DFT results

At the PBE level, matlockite-type BaFI (space group P4/nmm) shows a calculated lowest direct band-gap energy E$_{dir}$ of 4.035 eV.
According to PBEsol, L10 AuCu (space group P4/mmm) (at 3 GPa) has a C$_{13}$ of 178.1 GPa, a C$_{33}$ of 195.7 GPa, a C$_{44}$ of 81.86 GPa, a ν$_{VRH}$ of 0.399, a v$_L$ (polycrystal) of 3.948 km/s and a polycrystalline shear wave velocity of 1.621 km/s.
According to SevenNet-l3i5 (machine-learned potential), OsS$_2$ (space group P4$_2$/mnm) has a volume per atom of 17.4 A^3/atom. Experiment gives OsS2 (Pa-3) a volume of 14.79 Å³/atom (diffraction).
According to r²SCAN, KCuGaF$_6$ (space group P4/nmm) has a calculated density of 3.87 g/cm3, an energy above the lowest-energy combination of other phases of 36 meV/atom and a cohesive energy (E$_{coh}$) of 4.02 eV per atom.
According to r²SCAN, BiN (space group P6$_3$/mmc) has an E$_{form}$ of 1.01 eV per atom.
At the PBEsol level, Mo$_3$Ni (space group Pm$\bar{3}$m) shows a C$_{44}$ of 147.7 GPa, a ν$_{VRH}$ of 0.352, a v$_L$ (polycrystal) of 6.074 km/s, a polycrystalline shear wave velocity of 2.901 km/s and a Θ$_D$ (elastic) of 402.4 K.
At the LDA level, half-Heusler TiRhSb shows a C$_{44}$ of 66.66 GPa, a ν$_{VRH}$ of 0.335, a v$_L$ (polycrystal) of 5.478 km/s, a polycrystalline shear wave velocity of 2.726 km/s and a Θ$_D$ (elastic) of 346.2 K.
According to PET-MAD-S 1.6 (machine-learned potential), a neutral vacant Te site (VTe) (next to 3 Sb and 3 Sc) in ScGeSbTe$_4$ (space group R3m) (28-atom supercell, referenced to the pure elements) (remark: doubtful: it includes the strain energy of another functional's geometry) has an energy of formation of 2.82 eV.